formula	symmetry	system	expt.	theory	remark	result
B3 zinc(II) oxide	-	-	band gap 3.27 eV (zinc blende)	PBE0@PBE	-	calculated Eg 3.17 eV
Na2SiH6	P-3m1	-	-	r2SCAN	-	calculated Eg 1.41 eV
monoclinic silicon arsenide	-	-	density 3.76 g/cm³	r2SCAN	-	D_calc 3.54 g/cm^3; energy relative to competing phases -39 meV atom⁻¹; cohesive energy 3.89 eV/atom
triiron phosphide (Fe3P)	Pnma	-	Fe3P (Fe3P type, I-4): ordered moment 1.84 μB (for Fe, Fe(II) site, neutron diffraction); Fe3P (tetragonal, I-4): saturation magnetisation 1.19 T (293 K)	PBE	-	site magnetic moment (max.) 2.31 μB; volume magnetization μ0M 1.42 T; magnitude of the spin polarisation of the Fermi-level density of states 41 %; energetic preference for ferromagnetism over the lowest-lying alternative ordering 67 meV per magnetic atom
Ca3YSb3	C2	-	-	r2SCAN+rVV10	-	energy relative to competing phases -24 meV atom⁻¹
KCoS2	R-3m	-	-	r2SCAN+rVV10	-	formation energy from the elements -0.83 eV/atom
Tl2SnTe2	P1	-	-	r2SCAN+rVV10	-	D_calc 7.77 g/cm^3; energy relative to competing phases 30 meV atom⁻¹; cohesive energy 2.93 eV/atom
CsScSe2	C2/c	-	-	r2SCAN+rVV10	the crystal is unstable	decomposition energy for Se(s) loss 1.66 eV per Se atom
Sr4PS2Cl	I4/mmm	-	-	r2SCAN	-	calculated Eg 1.55 eV
aluminium oxychloride (AlOCl)	Pmmn	nanosheet, 1 layer thick	-	rev-vdW-DF2	-	cleaving energy 0.22 J/m^2
wurtzite GaN	P63mc	+1.6% biaxial strain in the (11-20) plane, other dimensions held	-	PBEsol	doubtful	avg. in-plane stress (+ = tension) 6.641 GPa
3R-MoSSe	R3m	nanosheet, layer count 2	-	LDA	-	cleaving energy 0.32 J/m^2
MnZrO3	R-3	-	-	r2SCAN	-	maximum local spin moment 4.513 μB
platinum dialuminide (PtAl2)	P-3m1	-	PtAl2 (Fm-3m): volume 17.20 Å³/atom (diffraction)	PBEsol	-	average volume per atom 15.3 Å³/atom
ilmenite-type magnesium metastannate	R-3	-	-	PET-OMAD-S (machine-learned potential)	-	average volume per atom 11.3 Å³/atom
Sr2NiMoO6	I4/m	-	volume 12.16 Å³/atom (diffraction)	r2SCAN+U	-	average volume per atom 12.2 Å³/atom